First-principles data

C10H10Cl2N2O4 (space group P21/c) by r²SCAN+rVV10 shifted to the HSE06 gap -> long-wavelength limit of the optical refractive index n∞ 1.80, electronic dielectric constant 3.24, 589 nm refractive index 1.84, Δn (long-wavelength limit) 0.207, birefringence at 589 nm 0.228, Abbe value 25
Mg3MnIr2 (space group Fd-3m) by r²SCAN -> N(EF) with SOC 0.28 per eV per atom, E_coh (SOC) 3.95 eV/atom
MgCd4O5(210) slab (space group I-4), terminated by O over MgCd4O3, from the bulk band edges by r²SCAN -> VBM depth below vacuum 5.96 eV
Sc2CoRu3 (space group R-3m) by r²SCAN -> elastic constant C11 271 GPa, elastic constant C12 184 GPa, elastic constant C13 113 GPa, elastic constant C33 292 GPa, elastic constant C44 56.2 GPa, elastic constant C14 17.4 GPa
RhPt2Sn (space group P4/mmm), +2.4% uniaxial strain along [110] by r²SCAN -> wavenumber of the lowest-lying optical phonon at the Brillouin zone centre (negative if imaginary) 95.09 cm^-1
K2Zn(H2P2O7)2·2H2O (space group P-1), manganese at the zinc position, in the growth that favours it most by r²SCAN with HSE06 band edges -> E_form at the VBM (q = +2) -4.33 eV, E_form at the VBM (q = +1) -2.71 eV
D022 VPd3 (space group I4/mmm), +3% shear strain between [100] and [001] by GAM (remark: doubtful) -> strain energy per atom 4.723 meV per atom, τ_shear 3.204 GPa
Sr2MnHfO6 (space group I4/m) by r²SCAN, with HSE06's ε∞ -> highest Γ-point phonon frequency including LO–TO splitting 828 cm^-1, birefringence in the static limit 0.21
Pd4Ag7Au(100) slab (space group P-1) by r²SCAN+rVV10 -> surface energy 1.39 J m⁻²
Ta3Fe2Si (space group P-1) by r²SCAN -> largest local moment 2.39 Bohr magnetons, magnetization 0.00 T, absolute DOS spin polarization at EF 0.00 %, E(lowest non-FM order) − E(FM) -33 meV per magnetic atom
SrCaPt2Mg (space group Imm2) by PET-MAD-S 1.6 (machine-learned potential) -> isotropic shear modulus μ (Hill approximation) 31.25 GPa, Hill Young's modulus EH 80.10 GPa, Hill-averaged Poisson ratio 0.282, polycrystalline longitudinal elastic wave velocity vl 3.653 km s⁻¹, polycrystalline shear wave velocity 2.013 km s⁻¹, ΘD (elastic) 233.7 K
RbK2TlI4 (space group P2/m) by r²SCAN+rVV10 -> density of states effective mass for electrons 0.76 m0, Nc at 300 K 1.7e+19 cm^-3, ΔE to next CB 0.60 eV, valence-band hole effective mass 3.1 m0, mh* (DOS) 5.3 m0, Nv at 300 K 3e+20 cm^-3
In3AlAs4 (space group R3m) by HSE06 -> calculated minimum direct energy gap 0.791 eV
BaTi2O5 (space group C2) by r²SCAN (remark: without LO-TO splitting) -> ω_max(Γ) 885 cm^-1; vs measured: highest zone-centre phonon = 881.5 cm⁻¹ (confocal Raman)
SrBe2N2 (space group I4/mcm) by r²SCAN+rVV10 -> total magnetic moment per atom 0.00 μ_B/atom
Pt7Ni2 (space group P-31m), at 5 GPa by PBEsol -> wavenumber of the lowest-lying optical phonon at the Brillouin zone centre (negative if imaginary) 69.92 cm^-1